Calculated properties

Within r2SCAN, orthorhombic TaFeSi (Pnma, no. 62) is found to have an antiferromagnetic-to-paramagnetic transition temperature of 580 K, a magnetic ordering temperature in the mean-field approximation of 901 K, a Weiss constant θ of 351 K, a magnon bandwidth of 360 meV and a largest spin-wave velocity of 45 km s⁻¹.

Within evGW0@r²SCAN, Sc2VAsO8 (Amm2) (+0.75% biaxial strain in the (001) plane) is found to have a calculated direct gap E_g,dir of 6.387 eV and a median ħω of optical transitions of 10.97 eV.

NbNiRuGa (I-4m2) was studied in r2SCAN, where its plasma frequency equals 1.59 eV, its v_F,rms equals 3.04 ×10⁵ m/s, its product of electrical resistivity ρ and carrier mean free path λ equals 69.7 ×10⁻¹⁶ Ω m², its ω_p,min equals 1.52 eV, its Drude plasma energy (maximum over directions) equals 1.73 eV and its resistivity × MFP along the best axis equals 48.7 ×10⁻¹⁶ Ω m².

Cs3BiSb2O6 (P-3m1) was studied in r²SCAN shifted to the HSE06 gap, where its ordinary index n_o at 589 nm (E ⊥ c) equals 2.28 and its refractive index at 589 nm for light polarized along c equals 2.11.

Within r2SCAN, rhombohedral Cs₂RbNp₃O₁₂ (R3̄m, no. 166) is found to have a 5f orbital population per Np atom (occupied states) of 3.5, an occupied Np 5f band centre relative to the VBM of -2.20 eV, a 2p orbital population per O atom (occupied states) of 4.4 and an occupied O 2p band centre relative to the VBM of -2.34 eV.

tetragonal Zr₅Fe₂Pd (I4/mcm, no. 140) was studied in r2SCAN, where its V_zz at the Fe nucleus equals 3.80 ×10²¹ V/m², its Fe quadrupolar asymmetry parameter η_Q equals 0.67, its V_zz at the Pd nucleus equals 12.2 ×10²¹ V/m², its Pd quadrupolar asymmetry parameter η_Q equals 0.00, its modulus of the palladium nuclear quadrupole coupling e²Qq/h equals 195 MHz and its Pd NQR frequency ν_NQR (highest line) equals 58.5 MHz.

Within PBEsol, Te substituting for P in CuPS (Pnma) (1 in 8) is found to have an energy of substitution of 1.35 eV.

monoclinic Pb₃Te₂At₂ (C2/m, no. 12) was studied in r²SCAN+rVV10 shifted to the HSE06 gap, where its index of refraction at 589 nm for light polarized 21° from the c-axis equals 4.21, its n(589 nm) at 13° from the a axis equals 5.13 and its refractive index n_b at 589 nm equals 5.74.

Within r²SCAN+U and HSE06, monoclinic NiB₂S₄O₁₆ (C2/c, no. 15) is found to have a ν of the strongest IR band of 893 cm^-1, an I_IR of the strongest band of 3476 km/mol, a total IR intensity of 17948 km/mol and a maximum polar-mode LO frequency ω_LO of 1422 cm^-1.

Within r²SCAN+U, trigonal BiNiTeO₆ (P3̄1c, no. 163) is found to have an electronic DOS at the Fermi energy of 0.22 per eV per atom.

tetragonal Mg₅Pd₄Al₄ (I4/m, no. 87) was studied in r2SCAN, where its Pd–Al nearest-neighbor distance equals 2.52 Å and its Mg–Pd nearest-neighbor distance equals 2.66 Å.

tetragonal Ba₂Cd (I4/mmm, no. 139) was studied in PET-OMAD-S (machine-learned potential), where its formation energy equals -0.20 eV per atom.

Within a dielectric-dependent hybrid + spin-orbit coupling, β-AlGaO₃/β-Ga₁.₇₅In₀.₂₅O₃ on a (2̄01) β-Ga₂O₃ substrate is found to have a band offset CBM(β-Ga1.75In0.25O3) − CBM(β-AlGaO3) of -0.885 eV, a calculated bandgap of β-AlGaO₃ of 6.05 eV and a calculated bandgap of β-Ga1.75In0.25O3 of 4.87 eV.

orthorhombic MgHfZnGa (Pmmm, no. 47) ((010) plane strained biaxially by +2.25%, remaining dimensions unchanged) was studied in PBEsol, where its wavenumber of the lowest-lying optical phonon at the Brillouin zone centre (negative if imaginary) equals 111.6 cm^-1.

trigonal Na₂W₃O₉ (P3̄m1, no. 164) was studied in r2SCAN, where its modulus of rigidity equals 125 GPa and its Young's modulus (Y) equals 319 GPa.

Within r2SCAN, the tetragonal CaHfIr (001) surface (P4/nmm, no. 129) is found to have a γ_surf of 0.52 J m-2.

orthoferrite SmFeO3 (Pnma) was studied in vdW-DF-cx, where its lattice parameter a equals 5.640 Å, its lattice parameter b equals 7.634 Å and its c-axis lattice parameter equals 5.331 Å. As measured, SmFeO3 (Pnma) has a = 5.592, b = 7.708, c = 5.399 Å (296 K, diffraction, on the paper's own axes).

The V_{La} defect in orthorhombic La₄SiO₈ (Pnma, no. 62) (4c position, (x, y, z) = (0.22, 0.25, 0.03), growth chemical potentials minimizing the defect's E_form) was studied in r²SCAN with HSE06 band edges, where its defect formation energy E^f for a mid-gap Fermi level equals 0.50 eV.

triclinic C₁₈H₂₀Cu₂I₂N₂O₄S₂ (P1̄, no. 2) was studied in r²SCAN+rVV10, where its V_zz at the N nucleus equals -6.62 ×10²¹ V/m², its N quadrupolar asymmetry parameter η_Q equals 0.12, its modulus of the nitrogen nuclear quadrupole coupling e²Qq/h equals 3.27 MHz, its N NQR frequency ν_NQR (highest line) equals 2.55 MHz, its V_zz at the Cu nucleus equals -3.77 ×10²¹ V/m² and its Cu quadrupolar asymmetry parameter η_Q equals 0.41.

tetragonal W₂Ru₆AlGa₃ (I4mm, no. 107) was studied in SCAN+rVV10 (remark: doubtful: it includes the strain energy of another functional's geometry), where its formation energy equals -0.37 eV per atom.

Within HSE06, monoclinic Ba₂CeTaO₆ (C2/m, no. 12) is found to have a calculated minimum direct energy gap of 2.53 eV.

Im-3m Nb(110) on Cmce LaOS(110) was studied in r²SCAN+rVV10 with HSE06 band edges (remark: this method failed a lab check: a barrier's change between two metals on one substrate), where its electron barrier height equals 1.06 eV and its hole barrier height equals 1.46 eV.

monoclinic YCuSnS₃ (P2₁/m, no. 11) was studied in r2SCAN, where its ν of the strongest IR band equals 210 cm^-1, its I_IR of the strongest band equals 773 km/mol, its total IR intensity equals 2948 km/mol and its maximum polar-mode LO frequency ω_LO equals 321 cm^-1.

Nb6IrPd (I4/mmm) was studied in PBEsol, where its mean density of states in a window of roughly ±0.2 eV centred on E_F equals 1.027 states/eV per atom, its Hill shear modulus equals 46.79 GPa, its Hill-averaged Young's modulus equals 130.7 GPa, its elastic tensor component C11 equals 285.5 GPa, its elastic tensor component C12 equals 192.0 GPa and its elastic tensor component C13 equals 157.0 GPa.

The Nb_{W} defect in WO₃ glass was studied in HSE06 (remark: this method failed its lab check; a learned potential made the glass), where its standard deviation of the (0/-1) charge transition level above the VBM across sites equals 0.30 eV.

Within r²SCAN+rVV10, C6H22CuN4O8 (P-1) is found to have a V_zz at the Cu nucleus of -7.65 ×10²¹ V/m², a Cu quadrupolar asymmetry parameter η_Q of 0.19, a modulus of the copper nuclear quadrupole coupling e²Qq/h of 40.7 MHz and a Cu NQR frequency ν_NQR (highest line) of 20.5 MHz.

orthorhombic SrGeOS (Pbcm, no. 57) was studied in r2SCAN, where its elastic modulus c44 equals 39.2 GPa, its elastic modulus c55 equals 14.3 GPa and its elastic modulus c66 equals 13.9 GPa.

Within r²SCAN+rVV10 with HSE06 band edges, the V_{Te} defect in rhombohedral SrCaTeSe (R3m, no. 160) (remark: further charges may be stable) is found to have a no-phonon line energy for electron trapping by the defect in charge state +2 of 1.28 eV, a lattice reorganization energy λ (e⁻ capture, initial q = +2) of 0.44 eV, an average phonon energy for electron capture in charge state +2 of 17 meV, a lower-bound Huang-Rhys factor for capture of an electron by the defect with charge +2 of 25.5, a classical barrier height E_b for radiationless electron capture at defect charge +2 of 0.40 eV and a PL peak position for radiative electron capture by the +2 charge state of 0.84 eV.

the Ga/In₂AsP(001) contact was studied in r²SCAN with HSE06 band edges (remark: this method failed a lab check: a barrier's change between two contacts on one III–V crystal; this method failed a lab check: a barrier's change between two nitrides or other such compounds on Si or Ge), where its electron barrier height equals 0.0839 eV and its hole barrier height equals 0.667 eV.

monoclinic NbB₅O₁₀ (P2₁/c, no. 14) was studied in r2SCAN, where its energy separation between the two highest valence bands equals 0.00 eV.

Within r2SCAN, tetragonal V₄MnGa (P4/mmm, no. 123) is found to have a ħω_p (intraband, unscreened) of 2.29 eV, a minimum unscreened plasma energy over polarizations of 1.34 eV, a lowest-energy plasmon of 17.98 eV, an opaque-surface solar absorptance α_sol of 44 %, a luminous transmittance T_lum for a 10 nm thin film of 16 % and a width of the photon-energy range with hyperbolic dispersion of 0.00 eV.

Within HSE06, monoclinic Na₂Ni₃(PO₄)₂(OH)₂ (C2/m, no. 12) is found to have a calculated VBM–CBM gap of 5.33 eV.